Calculated properties

r²SCAN + SOC gives holes in MgNb2O4 (space group Pbcm) an absolute Seebeck coefficient S(T = 300 K) at doping level N = 1e+18 cm⁻³ of 453 μV/K, an absolute Seebeck coefficient S(T = 300 K) at doping level N = 1e+19 cm⁻³ of 260 μV/K, an absolute Seebeck coefficient S(T = 300 K) at doping level N = 1e+20 cm⁻³ of 99 μV/K and an absolute Seebeck coefficient S(T = 300 K) at doping level N = 1e+21 cm⁻³ of 26 μV/K.

r²SCAN with HSE06 band edges predicts that a phosphorus-on-gallium antisite defect in ordered GaAs0.75P0.25 (space group P-43m) has a trap level Et − Ev (2+/+) of 0.69 eV, a trap depth Ec − Et (2+/+) of 0.98 eV, a trap level Et − Ev (+/0) of 0.96 eV, a trap depth Ec − Et (+/0) of 0.70 eV, a trap level Et − Ev (0/-) of 1.60 eV and a trap depth Ec − Et (0/-) of 0.07 eV.

SevenNet-0 (machine-learned potential) gives Sc3Au2Zn4 (space group C2/m) a cell volume per atom of 18.2 Å^3/atom.

DD-r²SCANH predicts that KNdW2O8 (space group C2/m) (remark: 4f levels left out) has a calculated bandgap energy of 6.29 eV.

r²SCAN predicts that GaAlB3N5 (space group R3m) (+1.5% biaxial strain in the (0001) plane) has a cell volume per atom of 8.1 Å^3/atom.

r²SCAN predicts that TiVMo6 (space group P4/mmm) has a ΔEf of -0.11 eV/atom.

rVV10 predicts that Mg2Ga2S2Se3 (space group P-3m1) has a GH of 20.85 GPa, a VRH-averaged elastic modulus E of 53.25 GPa, an elastic stiffness constant C11 of 92.84 GPa, an elastic stiffness constant C12 of 33.86 GPa and an elastic stiffness constant C13 of 15.76 GPa.

r²SCAN+U predicts that PbNiF6 (space group R-3) has a cell volume per atom of 13.4 Å^3/atom. Experiment gives it a volume of 13.71 Å³/atom (diffraction).